Tables give the electron affinity of cobalt as 0.66 eV.

The electron affinity of the nickel atom is 1.16 eV.

In the gas phase, copper has an electron affinity of 1.24 eV as a free atom.

The electron affinity of zinc is not positive, as its atom forms no stable anion.

Gallium has an electron affinity of 0.30 eV.

The element germanium has an electron affinity of 1.23 eV.